DFT results

Th3P4-type As4Th3 by r²SCAN => crystallographic density Dx 9.37 g/cm3, formation energy with respect to competing phases -115 meV per atom, atomization energy per atom 5.74 eV/atom
CsCl-type RhY by revPBE (remark: doubtful) => DOS near EF (about ±0.2 eV) 0.384 states/eV per atom, Fermi-surface average of vF 3.960 10⁵ m/s
Bi2Se3, sheet, two layers, turned 180°, Se over Bi by LDA => electron affinity (EA) 5.2 eV
K2TiO3 (space group Cmcm) by HSE => V/N 16 Å³/atom
rhombohedral calcium zirconium borate (space group R-3, rhombohedral) by r2SCAN+U => crystallographic density Dx 3.64 g/cm3, formation energy with respect to competing phases 9 meV per atom
orthorhombic MgMoN4Rb4 (space group I222, orthorhombic) by r²SCAN => V/N 21 Å³/atom
GaP–GaAs alloy (20% GaAs) doped with Be to 10^19.2 cm⁻³, grown at 725 °C, anion share 0 and a hydrogen partial pressure of 10^−1.5 bar, with a post-growth anneal at 375 °C by VASP (PBEsol with hybrid band edges) => log₁₀(p/cm⁻³) 18.58, log10(compensating charge concentration [cm^-3]) 18.66, log₁₀ of the solute saturation concentration in cm⁻³ 18.71, solute supersaturation Δμ 0.0781 eV
zinc-blende beryllium telluride by GGA-PBEsol (remark: without LO-TO splitting) => highest Γ-point phonon frequency 477 1/cm [lab value: BeTe (F-43m): highest zone-centre phonon 461 cm⁻¹ (film, Raman scattering)]
triclinic CaFeO5V (space group P-1, triclinic) by r2SCAN+U => V/N 12 Å³/atom
cubic Li2NaSb (space group F-43m, cubic) by HSE => calculated smallest valence-to-conduction band separation at the same k-point 1.99 eV
monoclinic lanthanum metaborate (space group P2_1, monoclinic) by GGA-PBE => V/N 9 Å³/atom [lab value: LaB3O6 (C2/c): volume 10.53 Å³/atom (diffraction)]
C-doped Al6Ga30N36 by VASP (PBE+U) => Et − Ev 1.004 eV, peak temperature in the DLTS spectrum 462 K, emitted photon energy hν 2.22 eV, radiative Cn 0.438 10⁻¹³ cm³/s
tetragonal B2C2Gd (space group P4/mbm, tetragonal) by GGA-PBE => largest atomic magnetic moment 6.85 Bohr magnetons, μ_0M_s 0.00 T, abs(P(EF)) 0.0 %, E(lowest non-FM order) − E(FM) -12 meV per magnetic atom
Li2AgSn (space group F-43m), (110) surface, 9.3 Å film by GGA-PBE => DOS near EF (about ±0.2 eV) 0.401 states/eV per atom
orthorhombic potassium permanganate (space group Pnma, orthorhombic), without spin polarization by r2SCAN+U => crystallographic density Dx 2.79 g/cm3 [lab value: KMnO4 (Pnma): density 2.7 g/cm³ (given as specific gravity)]
tetragonal BiNa3O4 (space group I-42m, tetragonal) by LDA => calculated Eg 1.5 eV [lab value: BiNa3O4 (monoclinic, P2/c): band gap 2.61 eV (powder)]
triclinic GeH2K3NO3 (space group P-1, triclinic) by r²SCAN => V/N 15 Å³/atom
trigonal Cl6SnZn (space group P312, trigonal) by r2SCAN+rVV10 => V/N 22 Å³/atom
orthorhombic Al8Os3TiY2 (space group Cmcm, orthorhombic) by a learned potential, on a structure that the potential relaxed and DFT didn't => V_MLIP (MLIP-relaxed geometry, not DFT-relaxed) 16.92 Å³/atom, MLFF formation energy E_form of the MLFF-optimised structure without DFT re-optimisation -0.546 eV/atom, ML-potential decomposition energy (negative if stable, structure relaxed by the potential and not by DFT) 64 meV per atom
zinc-blende gallium bismuthide (space group F-43m, cubic), -3% (110) biaxial strain by GGA-PBE => softest optical mode frequency at q = 0 (negative if unstable) 174.3 1/cm
rock-salt lanthanum monosulfide (space group Fm-3m, cubic), +1% (001) biaxial strain by PET-OMAD-S (machine-learned potential) => E(ε) − E(0) 3.582 meV per atom, mean biaxial stress (tension positive) 2.377 GPa
trigonal Ga4SSe3 (space group P3m1, trigonal), substitutional Cd impurity at the Ga site (Cd_Ga) (site 4 of 4), 1 out of 16 by PBE+D3 (remark: doubtful) => net spin magnetization integrated over the cell 0.199 Bohr magnetons, maximum atom-resolved spin moment 0.039 Bohr magnetons
trigonal AlGaP2 (space group P3m1, trigonal), -2% uniaxial strain parallel to [0001] by GFN1-xTB (tight binding) => E(ε) − E(0) 3.653 meV per atom, uniaxial stress (tension positive) -2.650 GPa
antiperovskite Sr3SbN (space group Pm-3m) by HSE => formation energy from the elements -1.0 eV/atom